Measured properties

- Si2Cl2O3 (R-3, hexagonal axes, 84 atoms per cell, 291 K, diffraction): cell volume (measured) 1710 Å³
- Sc3In (Pm-3m, 4 atoms per cell): cell volume (measured) 89 Å³
- ZnTe (zincblende, F-43m, Z = 4): cell volume (measured) 228 Å³
- TiO2 (TiO2-H (hollandite), I4/m, Z = 8): cell volume (measured) 308 Å³
- ZrN (NaCl type, Fm-3m, Z = 4): cell volume (measured) 95 Å³
- LuFe2Si2 (I4/mmm, Z = 2, powder X-ray diffraction): cell volume (measured) 148 Å³
- NiRb(PO3)3 (rhombohedral, R3, hexagonal axes, 42 atoms per cell): cell volume (measured) 638 Å³
- CuAlCl4 (P-42c, 12 atoms per cell, single crystal, single-crystal X-ray diffraction): cell volume (measured) 298 Å³
- Th (α, fcc, Fm-3m, 4 atoms per cell): cell volume (measured) 132 Å³
- Er (hcp, P63/mmc, 2 atoms per cell, 298 K): cell volume (measured) 61 Å³
- SF6 (Im-3m, Z = 2, 190 K, neutron powder diffraction): cell volume (measured) 204 Å³
- ThOS (PbFCl type, P4/nmm, 6 atoms per cell, single crystal): cell volume (measured) 106 Å³
- CdAl2S4 (defect chalcopyrite, I-4, 14 atoms per cell, 298 K): cell volume (measured) 317 Å³
- ZrNi4Al (F-43m, Z = 4, powder X-ray diffraction): cell volume (measured) 307 Å³
- K2S (antifluorite, Fm-3m, Z = 4): cell volume (measured) 404 Å³
- Ba2In5P5 (Pnma, Z = 4, 293 K, diffraction): cell volume (measured) 1260 Å³